How well do first-principles methods describe FeAl2O4 spinel?

Shear modulus. Calculations give 80.9 GPa with PBE+U, 79.7 GPa with AM05, 84.3 GPa with LDA, 82.8 GPa with r²SCAN+rVV10, 76.4 GPa with PBEsol, 84 GPa with r2SCAN, 86.6 GPa with PBE0, 69.8 GPa with vdW-DF-cx, 85.9 GPa with r²SCAN+U, 87.9 GPa with B3LYP, 66.6 GPa with optB86b-vdW, 90.4 GPa with r²SCAN0, 86.7 GPa with HSE06 and 83.7 GPa with r²SCAN+D4. In the lab it is 84.5 GPa (single crystal, MHz ultrasonics), 84 GPa (hercynite spinel) and 83.95 GPa (spinel, 298 K, Hill average from single-crystal constants, ultrasonic pulse).

Volume. Calculations give 9.68 Å³/atom with r²SCAN+U, 10.06 Å³/atom with MACE-MPA-0 (machine-learned potential), 9.74 Å³/atom with rev-vdW-DF2, 9.98 Å³/atom with PBE+U, 9.63 Å³/atom with HSE06, 9.88 Å³/atom with PBE, 9.61 Å³/atom with MS2, 9.61 Å³/atom with r2SCAN, 9.29 Å³/atom with LDA, 9.59 Å³/atom with PBEsol, 9.96 Å³/atom with BEEF-vdW, 9.63 Å³/atom with PBE0, 9.54 Å³/atom with r²SCAN+D4 and 9.48 Å³/atom with r²SCAN0. In the lab it is 9.69 Å³/atom (diffraction).

C44. Calculations give 106 GPa with rev-vdW-DF2, 105 GPa with PBEsol, 104 GPa with LDA, 131 GPa with r²SCAN0, 104 GPa with AM05, 123 GPa with LAK, 126 GPa with B3LYP, 116 GPa with r2SCAN, 105 GPa with vdW-DF-cx, 106 GPa with vdW-DF3-opt2, 125 GPa with PBE0, 106 GPa with optB86b-vdW, 125 GPa with HSEsol and 125 GPa with HSE06. In the lab it is 133.5 GPa (hercynite, spinel, single crystal, 298 K).

Lattice constant a. Calculations give 8.139 Å with HSE06, 8.262 Å with revPBE, 8.171 Å with rev-vdW-DF2, 8.128 Å with PBEsol, 8.132 Å with r2SCAN, 8.044 Å with LDA, 8.138 Å with PBE0, 8.28 Å with RPBE, 8.16 Å with vdW-DF3-opt2, 8.208 Å with PBE, 8.114 Å with r²SCAN+D4, 8.192 Å with B3LYP, 8.12 Å with r²SCANh and 8.098 Å with r²SCAN0. Measurements give 8.15 Å (hercynite, spinel, 298 K, X-ray diffraction), 8.135 Å (hercynite (spinel)) and 8.156 Å (spinel).

Density. Calculations give 4.299 g/cm³ with PBEsol, 4.29 g/cm³ with r2SCAN and 4.176 g/cm³ with PBE. In the lab it is 4.3 g/cm³ (cubic, 298 K), 4.26 g/cm³ (spinel, X-ray density from cell), 4.32 g/cm³ (hercynite) and 4.258 g/cm³ (hercynite spinel).

Bulk modulus. Calculations give 207 GPa with HSE06, 198 GPa with B3LYP, 211 GPa with r²SCAN+rVV10, 208 GPa with r2SCAN, 207 GPa with PBE0, 194 GPa with vdW-DF3-opt2, 195 GPa with AM05, 205 GPa with LAK, 198 GPa with PBEsol, 184 GPa with PBE+U, 211 GPa with r²SCAN+D4, 194 GPa with optB86b-vdW, 213 GPa with LDA and 220 GPa with r²SCAN0. Measurements give 210.3 GPa (hercinite, adiabatic), 211 GPa and 193.9 GPa (normal spinel, literature compression study).